In experiments on LiInSe2 (Pna21), the Debye temperature is 265 K (calorimetric, adiabatic microcalorimetry from 2 K). At the PET-MAD-S 1.6 (machine-learned potential) level, tetragonal LiInSe2 (P-4m2) shows a c44 of 20.22 GPa, a Poisson's ratio (Hill) of 0.300, a polycrystalline longitudinal elastic wave velocity v_l of 3.603 km/s, a v_t (polycrystal) of 1.926 km/s and a θ_D^el of 216.0 K.
According to GGA-PBEsol, tetragonal HfTiMnNi (P4mm) has an incompressibility of 178 GPa.
According to HSE06 hybrid DFT, rhombohedral TlBe2VF8 (R-3) has a calculated minimum direct energy gap of 3.80 eV and a calculated E_g (with SOC) of 3.80 eV.
According to r2SCAN with HSE06 band edges, interstitial Li in Li2Mg2(SO4)3 (Pbcn) (in the growth that favours it most) (remark: further charges may be stable) has a formation energy (charge +1, Fermi level at VBM) of -2.71 eV.
According to HSE06 + spin-orbit coupling, electron carriers in orthorhombic CsCu2Cl3 (Cmcm) has a S at carrier concentration 1e+18 cm⁻³ and T = 300 K of -375 μV/K, a S at carrier concentration 1e+19 cm⁻³ and T = 300 K of -187 μV/K and a S at carrier concentration 1e+20 cm⁻³ and T = 300 K of -55 μV/K.
According to HSE06 hybrid DFT, a V_{Ca} center in trigonal CaMg2N2 (P-3m1) (remark: further charges may be stable) has a (2-/-) defect level above the top of the valence band of 0.48 eV and a (2-/-) defect level below the bottom of the conduction band of 2.78 eV.
At the r2SCAN meta-GGA level, trigonal YAg2InO4 (P-3m1) shows a m_h (∥ ab) of 1.4 m₀ and an effective hole mass along the crystallographic c axis of 2.8 m₀.
According to r2SCAN shifted to the HSE06 gap, orthorhombic LaMgH5 (Cmcm) has a calculated absorption onset relative to the band gap of 0.51 eV, an E_onset (direct absorption, α = 10/μm) of 3.35 eV, a direct optical absorption coefficient α at λ = 589 nm of 0.00 per μm and a theoretical maximum power conversion efficiency of a 0.5 μm thick solar cell from direct absorption of 5.4 %.